Computed values

When MgMoO4 [No. 63] is calculated with DD-r2SCANH, the calculated smallest direct gap is 6.985 eV. Experimentally, MgMoO4 (C2/m) has an optical gap of 4.97 eV (the energy at which the edge's Urbach tails converge, from 100 to 500 K, by optical absorption, on a single crystal).
We ran HSE06 on Al4GeO14Si3 [No. 166] (lattice fixed to that of Sc4Si3GeO14) and found that its calculated smallest direct gap is 4.489 eV and its median energy of the optical transitions is 12.97 eV.